Simulation summary

Compound; Space group; System; Method; Remark; Result; experimental value
mercury cadmium chloride HgCd3Cl8; #166; yttrium-on-cadmium substitution (Y(Cd)), in equilibrium with the competing phases the host would decompose into; r²SCAN+rVV10 with HSE06 band edges; -; "formation energy with Fermi level at valence band top (charge +1) -1.57 eV; formation energy with Fermi level at valence band top (charge -1) 4.56 eV"; -
lead molybdenum oxide Pb2MoO5; #107; -; r²SCAN; -; volume 18.6 Å³ per atom; Pb2MoO5 (C2/m): volume = 16.98 Å³/atom (diffraction)
alpha-PbO; P4/nmm; interstitial Pb; HSE06; -; "zero phonon line (hole capture at charge +1) 1.43 eV; relaxation energy (hole capture at charge +1) 0.68 eV; mean phonon energy (hole capture at charge +1) 25 meV; classical barrier to nonradiative capture (hole capture at charge +1) 0.20 eV; emission peak if radiative (hole capture at charge +1) 0.75 eV; emission width at 300 K (hole capture at charge +1) 0.46 eV"; -
BONH2; #33; -; an optimally tuned hybrid (PBE-based); -; "calculated excess of the least direct gap over the band gap, by the optimally tuned hybrid 0.00 eV; tuned share of exact exchange at short range 34.5 %; spread of the Wannier function that it's tuned on 0.84 Å²"; -
thallium dysprosium telluride TlDyTe2; #166; -; r²SCAN with spin–orbit coupling; The undoped crystal's own electrons and holes change the coefficient by 10 μV/K or more up to 10¹⁸ per cm³ at 900 K, and the second set's often at heavier doping and lower temperature too. Those values hang on the gap, and on giving electrons and holes the same relaxation time. r2SCAN usually makes a gap too narrow. In the DFT code and without spin-orbit coupling, HSE06 gives these bands a gap of 0.95 eV; "undoped Seebeck coefficient with scattering by density of states (600 K) 517 μV/K; undoped Seebeck coefficient with scattering by density of states (900 K) 340 μV/K"; -
Hf2FeCu intermetallic; #225; (1 1 0) surface, 4.5 Å slab; HSE06; -; calculated band gap 0.00 eV; -
magnesium cobalt vanadium oxide Mg6CoVO8; #123; -; r²SCAN+U; -; "quadrupole coupling size (V) 0.851 MHz; highest NQR line (V) 0.177 MHz"; -
ScCu6In6 intermetallic; #71; -; r²SCAN; -; "wavelength (dip in reflectance) 650 nm; reflectance (dip in reflectance) 58 %"; -
VCoNiIr intermetallic; #47; -; r²SCAN; -; volume 12.0 Å³ per atom; -
CsGaS3; P21/c; at 300 K; r²SCAN+rVV10; -; "frequency below which heat is carried (50%) 29 cm-1; frequency below which heat is carried (90%) 125 cm-1"; -
Sn3(PO4)2; #15; -; r²SCAN; -; "mean Bader charge (Sn) 1.52 e; mean Bader charge (P) 3.86 e; mean Bader charge (O) -1.54 e"; -
amorphous germanium tantalum oxide (Ta/(Ge+Ta) = 0.45); -; -; r²SCAN+rVV10; "a learned potential made the glass; this method failed its lab check; its conductivities tend to be low"; Allen-Feldman thermal conductivity (600 K) 0.723 W/(m K); -
AgBC4N4; #215; -; r²SCAN; -; bulk modulus 36 GPa; -
YMnAl4; Pmma; -; r²SCAN with spin–orbit coupling; -; spin magnetisation 0.19 T; -
PbS; I4/mmm; -; r²SCAN+rVV10; -; "electron mass (in the ab plane) 1.4 m_e; electron mass (along c) 0.11 m_e"; PbS (halite, Fm-3m): electron mass = 0.16 m_e (density-of-states), electron mass = 0.16 m_e
SiBCP; #156; temperature: 300, grain: 20; r²SCAN; -; lattice thermal conductivity along c at 300 K by the Boltzmann equation in r2SCAN 312.11 W/(m K); -
Pb2Cd2S3Te; Cm; (010) surface, 4.1 Å film; HSE06; -; surface electron affinity 2.60 eV; -
C2H8Co3O10S2; P21/c; -; r²SCAN+rVV10; -; "electrons per atom (filled shells, Co 3d) 7.2; band centre from the valence band top (filled shells, Co 3d) -2.08 eV; electrons per atom (filled shells, H 1s) 0.5; band centre from the valence band top (filled shells, H 1s) -7.38 eV; electrons per atom (filled shells, C 2p) 3.2; band centre from the valence band top (filled shells, C 2p) -6.90 eV"; -
Sc6Sb2PS3; C2/m; -; PET-OMAD-S (machine-learned potential); -; lowest optical phonon at the zone centre (negative if imaginary) 79.20 cm⁻¹; -
silver titanium vanadium oxide AgTiVO5; #15; conduction electrons; HSE06 with spin–orbit coupling; -; "Seebeck coefficient at 900 K (doping 1e+18 per cm³) -702 μV/K; Seebeck coefficient at 900 K (doping 1e+19 per cm³) -504 μV/K; Seebeck coefficient at 900 K (doping 1e+20 per cm³) -309 μV/K; Seebeck coefficient at 900 K (doping 1e+21 per cm³) -135 μV/K"; -
La3YSn12 intermetallic; #123; -; r²SCAN; -; "field gradient Vzz (Y) -1.48 ×10²¹ V/m²; field gradient's asymmetry (Y) 0.00"; -
SiSn; P63mc; +2% biaxial strain in the (0001) plane, other dimensions held; PET-OMAD-S (machine-learned potential); -; "energy relative to the unstrained cell 8.871 meV/atom; mean in-plane stress, positive in tension 2.552 GPa"; -
Pd2Co3In3 intermetallic; #189; -; PET-OMat-S (machine-learned potential); -; lowest optical phonon at the zone centre (negative if imaginary) 42.25 cm⁻¹; -
RbZnBP2O8; #2; -; r²SCAN; -; "energy above hull 0.0 meV/atom; cohesive energy 5.33 eV/atom; density 3.30 g/cm³"; density = 3.304 g/cm³ (triclinic, calculated from X-ray cell)